Simulation summary

SrVO3 in I4/mcm, no. 140 / r2SCAN+U / V/N 11.5 Å³ per atom [experiment: SrVO3 (Pm-3m): volume 11.32 Å³/atom (diffraction)]
CuSnSb2 in I-42d, at 4.5 GPa / PET-MAD-S 1.6 (machine-learned potential) / V/N 27.4 Å³ per atom
Ba2PrRuO6 in C2/m, no. 12 / r2SCAN+rVV10 / V/N 15.4 Å³ per atom
ScRuB2 in Pnma / r²SCAN / V/N 11.2 Å³ per atom
GdTlS2 in R-3m, no. 166 / PET-OMat-S (machine-learned potential) / V/N 27.1 Å³ per atom
CuIrIn4 in P4/mmm / LDA / V/N 20.2 Å³ per atom
ordered Sn0.25Si0.75 in Pmmn, no. 59, uniaxial [010] strain of -4.5% / r²SCAN / V/N 22.8 Å³ per atom
CsPt2Al in I-42d, no. 122 / r²SCAN / V/N 27.3 Å³ per atom
RuPd3P5 in P6_3/mmc, no. 194 / r2SCAN+rVV10 / V/N 16.4 Å³ per atom
Fr2LiCrCl6 in P-3m1, no. 164 / r2SCAN+U+rVV10 / V/N 27.1 Å³ per atom
ordered Hf0.5Zr2.5Rh2Cu in I4mm, no. 107, under biaxial strain of +1.5% in the (110) plane / PET-OMat-S (machine-learned potential) / V/N 17.6 Å³ per atom
delafossite CuInO2 in R-3m, no. 166 / r2SCAN+U / V/N 13.7 Å³ per atom [experiment: volume 13.60 Å³/atom (diffraction)]